1. TiIrGe [Pnma]: anisotropic Eliashberg theory in r²SCAN superconducting transition temperature from anisotropic Eliashberg theory with the r2SCAN functional 8.8 K; vs measured: superconducting temperature = 2.24 K (roughly, by resistivity, susceptibility and heat capacity, on a polycrystal)
2. Y3C2 [P-3m1]: anisotropic Eliashberg theory in r²SCAN superconducting transition temperature from anisotropic Eliashberg theory with the r2SCAN functional 0.0 K